Simulation summary

## Sn4AsSe3 (Pm-3m)
r²SCAN results
density: 6.22 g/cm³
energy above competing phases: 71 meV/atom
cohesive energy: 3.23 eV/atom
states at Fermi level: 0.40 per eV per atom

## rocksalt ThN
r²SCAN+rVV10 results
density: 11.93 g/cm³
energy above competing phases: -105 meV/atom
cohesive energy: 7.37 eV/atom
states at Fermi level: 0.50 per eV per atom
experimental value: density = 11.9 g/cm³, cohesive energy = 1426 kJ/mol (heats of formation)

## RbYSe2 (P6_3/mmc)
r²SCAN+rVV10 results
density: 4.57 g/cm³
energy above competing phases: -171 meV/atom
cohesive energy: 4.68 eV/atom

## Hf2VB6 (R-3m)
PBEsol results
density: 9.556 g/cm³
mean distance to the nearest neighbour: 1.980 Å
lattice constant a: 5.327 Å
lattice constant c: 10.03 Å
mean distance from Hf to its 12 nearest neighbours: 2.441 Å
mean distance from V to its 12 nearest neighbours: 2.434 Å

## L21 TiAu2In
PBEsol results
density: 13.10 g/cm³
mean distance to the nearest neighbour: 2.841 Å
lattice constant a: 6.560 Å
mean distance from the Au site to its 8 nearest neighbours: 2.841 Å
experimental value: a = 6.527 Å (diffraction)

## cubic double perovskite Cs2NaBiI6
r²SCAN+rVV10 results
density: 4.60 g/cm³
energy above competing phases: 31 meV/atom
cohesive energy: 2.61 eV/atom

## Ba2YBiO6 (I4/m)
r²SCAN results
density: 7.00 g/cm³
energy above competing phases: -92 meV/atom
cohesive energy: 5.43 eV/atom

## Na2WTcO6 (Fm-3m)
r²SCAN+U results
density: 6.07 g/cm³
energy above competing phases: 32 meV/atom
states at Fermi level: 0.08 per eV per atom

## CaRe2Ru2B4 (P-4)
PBE results
density: 9.55 g/cm³
energy above competing phases: 44 meV/atom
cohesive energy: 6.53 eV/atom
states at Fermi level: 0.38 per eV per atom

## RbMgP (P4/nmm)
PBE results
density: 2.85 g/cm³
energy above competing phases: -125 meV/atom
cohesive energy: 2.55 eV/atom

## BaFe4O7 (P312)
r²SCAN+U results
density: 4.91 g/cm³
energy above competing phases: 8 meV/atom

## Na2Pb2O5 (C2/m)
r²SCAN results
density: 6.91 g/cm³
cohesive energy: 3.72 eV/atom

## Ag2Sn2Se3 (R-3m)
PBE results
density: 6.44 g/cm³
energy above competing phases: 33 meV/atom
cohesive energy: 3.01 eV/atom

## CsZrTe2 (P6_3/mmc)
r²SCAN results
density: 5.64 g/cm³
energy above competing phases: 69 meV/atom
cohesive energy: 3.88 eV/atom
states at Fermi level: 0.43 per eV per atom

## NaScF4 (I4_1/amd)
r²SCAN results
density: 3.50 g/cm³
cohesive energy: 5.25 eV/atom

## Rb2Yb2Pt7 (R-3m)
r²SCAN results
density: 12.54 g/cm³
cohesive energy: 4.82 eV/atom
states at Fermi level: 1.29 per eV per atom